Calculations on Ti2FeKO6 (C2/c) with r2SCAN+U yield an EFG tensor eigenvalue Vzz for K of 2.45 ×10²¹ V/m², a K quadrupolar asymmetry parameter ηQ of 0.24, an absolute value of the nuclear quadrupole coupling constant of potassium of 3.57 MHz, a K NQR frequency ν_NQR (highest line) of 1.80 MHz, an EFG tensor eigenvalue Vzz for Fe of -2.50 ×10²¹ V/m² and a Fe quadrupolar asymmetry parameter ηQ of 0.92. Experiment gives Cu3P2O8 (P-1) an ordered moment of 0.68 μB (for Cu). With DFT (LDA), we obtain for Cu3P2O8 (P-1) (remark: not the ground state) an average DOS within approximately ±0.4 eV of the Fermi level of 0.394 states/eV per atom, a spin polarization near EF of -8.04 % and a maximum site-projected spin moment of 0.465 μB.